1. YOBr/In2Se3-tet vdW heterojunction: HSE06 with r2SCAN's spin-orbit shift theoretical E$_g$(In$_2$Se$_3$-tet) 1.50 eV, theoretical E$_g$(YOBr) 5.89 eV
2. Ti$_3$Ta$_2$Zn (Cmmm): DFT (PBEsol) (remark: doubtful: the cells may differ in a second way, such as a distortion that only some of them made, so their differences needn't come from the stated change) DOS within ~0.2 eV of E$_F$ 1.233 states/eV per atom, direction-averaged ω$_p$ 3.762 eV, direction-averaged resistivity scaling figure of merit (ρ$_{0λ}$) 9.895 10⁻¹⁶ Ω m²
3. CsCl-type GdAg (Pm$\bar{3}$m): r2SCAN meta-GGA real part of the dielectric constant at a wavelength of 633 nm -4.1, imaginary dielectric function ε$_2$(633 nm) 8.1
4. Ba$_2$InSbSe$_5$ (Cmc2$_1$): HSE06 hybrid DFT a-axis lattice constant 4.302 Å, lattice parameter b 19.223 Å, lattice parameter c 13.265 Å [lab value: a = 4.305, b = 18.968, c = 13.034 Å (153 K, diffraction, on the paper's own axes)]
5. FeRhPt$_2$ (P4/mmm): r2SCAN meta-GGA interband contribution to ε$_2$ at 0.5 eV 65, interband contribution to ε$_2$ at 0.75 eV 54, interband contribution to ε$_2$ at 1 eV 46, interband contribution to ε$_2$ at 1.25 eV 39, interband contribution to ε$_2$ at 1.5 eV 37, interband contribution to ε$_2$ at 2 eV 30
6. ScAgS$_2$ (P$\bar{4}$2$_1$m): vdW-DF-C09 (remark: doubtful: it includes the strain energy of another functional's geometry) enthalpy of formation -1.48 eV/atom
7. NbMn$_2$Ga$_5$ (I4/mmm): r2SCAN meta-GGA logarithmic derivative of the magnetic moment with respect to volume 1.16, bulk modulus of elasticity 111 GPa
8. CaLa$_5$In$_6$ (Cmmm): r2SCAN meta-GGA lightness in the CIE L*a*b* color space 83, colour parameter a* -3, b* (CIELAB color) 3, metric chroma C*$_{ab}$ 5
9. ordered Ga$_{0.8}$Al$_{0.2}$Sb (Cm), ε$_{biax}$ = +1.6% in the (11$\bar{2}$0) plane: r2SCAN meta-GGA E$_{strain}$ 5.139 meV per atom, ⟨σ$_∥$⟩ (tension positive) 1.808 GPa
10. Ca4RuO6 (R-3c): r2SCAN meta-GGA Ca RMS displacement per axis at 298 K 0.079 Å, Ru RMS displacement per axis at 298 K 0.057 Å, O RMS displacement per axis at 298 K 0.085 Å
11. TaCo$_4$Au (F$\bar{4}$3m), antiferromagnetic order between adjacent (001) planes: HSEsol (remark: doubtful: it includes the strain energy of another functional's geometry) ΔE vs. the FM-initialized calculation 294.9 meV per Co atom
12. KCa2PuO6 (R3): r2SCAN+U V$_{zz}$(K) 2.14 ×10²¹ V/m², EFG asymmetry (K) 0.00, modulus of the potassium nuclear quadrupole coupling e²Qq/h 3.12 MHz, highest-frequency K NQR line 1.56 MHz
13. Sc5Hf3As8 (R-3m): r2SCAN meta-GGA volume 20.1 Å^3/atom
14. Ga$_5$N$_2$P$_2$As (R3m), fixed Al$_5$N$_2$P$_2$As cell: r2SCAN meta-GGA DOS within ~0.2 eV of E$_F$ 0.050 states/eV per atom
15. ordered Sn$_{0.5}$Si$_{0.5}$C (Pna2$_1$): r2SCAN+rVV10 incompressibility 183 GPa
16. Ba7In2Se6F8 (C2/m): r2SCAN + spin-orbit coupling intrinsic S at T = 900 K (DOS scattering model) -945 uV/K
17. ScZrH$_6$ (Pm$\bar{3}$): r2SCAN meta-GGA incompressibility 129 GPa
18. Ti$_2$Cr$_4$Al$_3$C$_3$ (C2/c): r2SCAN meta-GGA shear elastic modulus 124 GPa, modulus of elasticity 294 GPa, Poisson ratio (ν) 0.19, D$_{calc}$ 4.86 g/cm³, bulk modulus of elasticity 157 GPa, elastic anisotropy index Aᵁ 0.07
19. Tl$_3$Cu$_2$F$_7$ (I4/mmm): r2SCAN meta-GGA volume 15.6 Å^3/atom
20. Cu$_3$FeS$_4$ (P$\bar{4}$3m): r2SCAN meta-GGA logarithmic derivative of the magnetic moment with respect to volume 0.12, bulk modulus of elasticity 43.2 GPa
21. ordered Mg$_{0.5}$Zn$_{0.5}$Sr (Fm$\bar{3}$m), fixed MgLa$_2$Zn cell: WC DOS within ~0.2 eV of E$_F$ 0.574 states/eV per atom, ⟨v$_F$⟩ 4.976 10⁵ m/s
22. ErP (Fm-3m), dilute F solute on P's site: r2SCAN meta-GGA (remark: with a chemical potential of -3.72 eV for the replaced atom) impurity solution energy relative to its pure element -6.04 eV
23. Co2ZnIn5 (P42/m): r2SCAN meta-GGA modulus of the zinc nuclear quadrupole coupling e²Qq/h 31.4 MHz, highest-frequency Zn NQR line 9.38 MHz
24. C21H17AsO (P21): r2SCAN+rVV10 shifted to the HSE06 gap n(589 nm) at 14° from the a axis 1.78, refractive index n$_b$ at 589 nm 1.94, n(589 nm) at 12° from c 2.37
25. TiRu$_6$Si$_5$ (Cmmm): r2SCAN meta-GGA (remark: metallic, and in good metals electrons carry most of the heat) Pugh ratio (K/G) 2.30, speed of longitudinal sound waves 7.06 km/s, transverse sound velocity 3.71 km/s, average sound speed v$_{avg}$ 4.14 km/s, T$_{Debye}$ 530 K, minimal lattice thermal conductivity (k$_{min}$) 1.5 W/(m K)
26. Ca4MgSi2N6 (Fddd), Li on Mg's site, in the growth that favours it most: r2SCAN with HSE06 band edges (remark: further charges may be stable) E$_f$(q = 0, E$_F$ = E$_{VBM}$) 1.41 eV, E$_f$(q = -1, E$_F$ = E$_{VBM}$) 2.00 eV
27. hexagonal C(0001)/Zr(0001) interface: r2SCAN+rVV10 ideal work of separation 1.76 J m-2, shortest film–substrate distance 2.36 Å, work function difference (C minus Zr) -0.11 eV
28. BaMgZnAl$_2$ (Imm2): r2SCAN meta-GGA small-sphere absorption in water over the 400–700 nm range 15 μm²/μm³, small-sphere absorption in water over the 700–1350 nm range 6.0 μm²/μm³
29. Ag2Al2Te3S (C2), Mg on Al's site: r2SCAN+rVV10 with HSE06 band edges charge-state transition level (0/-) referenced to the VBM 0.08 eV, charge-state transition level (0/-) under the CBM 2.07 eV
30. ordered Hf$_{0.8}$Zr$_{0.2}$S$_2$ (C2/m), +1.5% [010]/[001] shear strain: PET-OMat-S+D3(BJ) (machine-learned potential) E$_{strain}$ 0.738 meV per atom, shearing stress (τ) 0.733 GPa
31. Rb$_2$NaTl$_3$Br$_6$ (C2/m): r2SCAN+rVV10 average net Bader charge per Rb atom 0.83 e, average net Bader charge per Na atom 0.88 e, average net Bader charge per Tl atom 0.67 e, average net Bader charge per Br atom -0.76 e
32. HfMnGa$_5$ (P4/mmm): r2SCAN meta-GGA (remark: metallic, and in good metals electrons carry most of the heat) Pugh ratio (K/G) 2.10, speed of longitudinal sound waves 4.35 km/s, transverse sound velocity 2.35 km/s, average sound speed v$_{avg}$ 2.62 km/s, T$_{Debye}$ 307 K, minimal lattice thermal conductivity (k$_{min}$) 0.78 W/(m K)